DFT results

When TlBiMn2Cl8 (P-1) is calculated with DFT-HSE06, the calculated energy band gap is 3.97 eV.

We ran DFT-HSE06 on TcCuBr6 (C2/m) and found that its calculated energy band gap is 1.42 eV.

We ran DFT-HSE06 on TcAg6F12 (R-3) and found that its calculated energy band gap is 0.00 eV.

We ran r²SCAN+SOC on PtTe2 (Pnnm) and found that its calculated energy band gap is 0.00 eV. Experiment gives PtTe2 (1T monolayer, P-3m1) a band gap of 0.51 eV (monolayer, film, scanning tunneling spectroscopy).

When ZnGeO3 (R32) (on the lattice of NiGeO3) is calculated with DFT-HSE06, the calculated energy band gap is 3.92 eV.

We ran evGW0@r²SCAN on ZnCdMg2Te4 (Pmm2) (+2.25% shear strain between [010] and [100]) and found that its calculated energy band gap is 2.81 eV.

When Au4PtNi3 (R-3m) is calculated with DFT-PBEsol, the calculated energy band gap is 0.00 eV.

We ran DFT-HSE06 on MgGe2O3 (Pnma) and found that its calculated energy band gap is 2.28 eV.

When MoLu2Ba3O9 (P-3m1) is calculated with DFT-HSE06, the calculated energy band gap is 3.09 eV.

We ran r²SCANh on SiGeO4 (P1) (+0.5% biaxial strain in the (100) plane) and found that its calculated energy band gap is 6.12 eV.

We ran rMGGAC on Pt3TeSOSe3 (Cm) and found that its calculated energy band gap is 0.38 eV.

When CdC10N2H8I2 (Cmmm) is calculated with DFT-HSE06, the calculated energy band gap is 2.54 eV.

When Zn3AuCa2 (R-3m) is calculated with DFT-HSE06, the calculated energy band gap is 0.00 eV.

We ran DFT-PBEsol on Ga3P2Sb (I-4m2) (+1.6% biaxial strain in the (001) plane) and found that its calculated energy band gap is 0.38 eV. Experiment gives Ga3P2Sb (alloy, F-43m) a band gap of 1.7 eV (film, spectroscopic ellipsometry).

We ran DFT-r2SCAN on Ag2SrSi2 (I4/mmm) and found that its calculated energy band gap is 0.00 eV.

We ran DFT-r2SCAN on Al6P3SbAs2 (Cm) and found that its calculated energy band gap is 1.44 eV.